Calculated properties

With PBEsol, harmonic, we obtain for O9 P2 Si2 in C2/m a PBEsol frequency of the lowest zone-center optical mode (imaginary given as negative) of 61 cm⁻¹, a highest Γ-point phonon frequency without LO-TO splitting (PBEsol) of 1252 cm⁻¹, a lowest cell-doubling zone-boundary phonon frequency from PBEsol (imaginary frequencies given as negative) of -16 cm⁻¹ and a PBEsol highest phonon frequency ω_max of 1271 cm⁻¹.

Calculations on Bi2 Cs1 Cu1 S4 in Cmcm (element: Cu) with PBEsol, harmonic yield a PBEsol frequency of the lowest zone-center optical mode (imaginary given as negative) of 16 cm⁻¹, a highest Γ-point phonon frequency without LO-TO splitting (PBEsol) of 309 cm⁻¹, a lowest cell-doubling zone-boundary phonon frequency from PBEsol (imaginary frequencies given as negative) of 17 cm⁻¹, a most negative phonon frequency (PBEsol, 0 if no imaginary modes) of 0 cm⁻¹, a PBEsol highest phonon frequency ω_max of 315 cm⁻¹ and an average phonon wavenumber in GGA-PBEsol of 135 cm⁻¹.

Calculations on SnRuSe in Pmn21 (element: Sn) with PBEsol, harmonic yield a PBEsol frequency of the lowest zone-center optical mode (imaginary given as negative) of 78 cm⁻¹, a highest Γ-point phonon frequency without LO-TO splitting (PBEsol) of 281 cm⁻¹, a lowest cell-doubling zone-boundary phonon frequency from PBEsol (imaginary frequencies given as negative) of 58 cm⁻¹, a most negative phonon frequency (PBEsol, 0 if no imaginary modes) of 0 cm⁻¹, a PBEsol highest phonon frequency ω_max of 302 cm⁻¹ and an average phonon wavenumber in GGA-PBEsol of 177 cm⁻¹.

Calculations on O3 U1 in Cmmm with PBEsol, harmonic yield a PBEsol frequency of the lowest zone-center optical mode (imaginary given as negative) of 77 cm⁻¹, a highest Γ-point phonon frequency without LO-TO splitting (PBEsol) of 746 cm⁻¹, a lowest cell-doubling zone-boundary phonon frequency from PBEsol (imaginary frequencies given as negative) of -231 cm⁻¹, a most negative phonon frequency (PBEsol, 0 if no imaginary modes) of -231 cm⁻¹ and a PBEsol highest phonon frequency ω_max of 827 cm⁻¹.

Calculations on LiNiO2 in I41/amd with PBEsol, harmonic yield a PBEsol frequency of the lowest zone-center optical mode (imaginary given as negative) of 171 cm⁻¹, a highest Γ-point phonon frequency without LO-TO splitting (PBEsol) of 572 cm⁻¹, a lowest cell-doubling zone-boundary phonon frequency from PBEsol (imaginary frequencies given as negative) of 140 cm⁻¹, a most negative phonon frequency (PBEsol, 0 if no imaginary modes) of 0 cm⁻¹, a PBEsol highest phonon frequency ω_max of 590 cm⁻¹ and an average phonon wavenumber in GGA-PBEsol of 371 cm⁻¹. In the lab, LiNiO2 (R-3m) shows a highest zone-centre phonon of 545 cm⁻¹ (powder, Raman scattering).

With PBEsol, harmonic, we obtain for B2 RuAl in Pm-3m (element: Ru) a PBEsol frequency of the lowest zone-center optical mode (imaginary given as negative) of 321 cm⁻¹, a highest Γ-point phonon frequency without LO-TO splitting (PBEsol) of 321 cm⁻¹, a lowest cell-doubling zone-boundary phonon frequency from PBEsol (imaginary frequencies given as negative) of 107 cm⁻¹, a most negative phonon frequency (PBEsol, 0 if no imaginary modes) of 0 cm⁻¹, a PBEsol highest phonon frequency ω_max of 361 cm⁻¹ and an average phonon wavenumber in GGA-PBEsol of 238 cm⁻¹.

With PBEsol, harmonic, we obtain for Lu1 Ni1 Si3 in Cmmm (element: Ni) a PBEsol frequency of the lowest zone-center optical mode (imaginary given as negative) of 80 cm⁻¹, a highest Γ-point phonon frequency without LO-TO splitting (PBEsol) of 482 cm⁻¹, a lowest cell-doubling zone-boundary phonon frequency from PBEsol (imaginary frequencies given as negative) of 50 cm⁻¹, a most negative phonon frequency (PBEsol, 0 if no imaginary modes) of 0 cm⁻¹, a PBEsol highest phonon frequency ω_max of 482 cm⁻¹ and an average phonon wavenumber in GGA-PBEsol of 250 cm⁻¹.

Calculations on KTa2O5 in I41/amd with PBEsol, harmonic yield a PBEsol frequency of the lowest zone-center optical mode (imaginary given as negative) of -59 cm⁻¹, a highest Γ-point phonon frequency without LO-TO splitting (PBEsol) of 707 cm⁻¹, a lowest cell-doubling zone-boundary phonon frequency from PBEsol (imaginary frequencies given as negative) of 6 cm⁻¹, a most negative phonon frequency (PBEsol, 0 if no imaginary modes) of -59 cm⁻¹ and a PBEsol highest phonon frequency ω_max of 797 cm⁻¹.

With PBEsol, harmonic, we obtain for N1 Zr2 in P4₂/mnm a PBEsol frequency of the lowest zone-center optical mode (imaginary given as negative) of 48 cm⁻¹, a highest Γ-point phonon frequency without LO-TO splitting (PBEsol) of 551 cm⁻¹, a lowest cell-doubling zone-boundary phonon frequency from PBEsol (imaginary frequencies given as negative) of 98 cm⁻¹, a most negative phonon frequency (PBEsol, 0 if no imaginary modes) of 0 cm⁻¹, a PBEsol highest phonon frequency ω_max of 551 cm⁻¹ and an average phonon wavenumber in GGA-PBEsol of 287 cm⁻¹.